Calculated properties

crystal; space group; case; measured; method; remark; result
ilmenite-type MgGeO3; R-3, #148; uniaxial strain ε = +1% along [0001]; unstrained MgGeO3 (Pbca): optical gap = 5.68 eV (polycrystal, 295 K, diffuse reflectance); LDA; -; calculated direct gap E_g,dir 4.125 eV
amorphous Hf0.5Ti0.5O1.71N0.19 on 4H-SiC; -; -; -; r2SCAN with hybrid band edges; "a learned potential made the glass; this method failed a lab check: barrier for electrons"; conduction band step from 4H-SiC to Hf0.5Ti0.5O1.71N0.19 -0.273 eV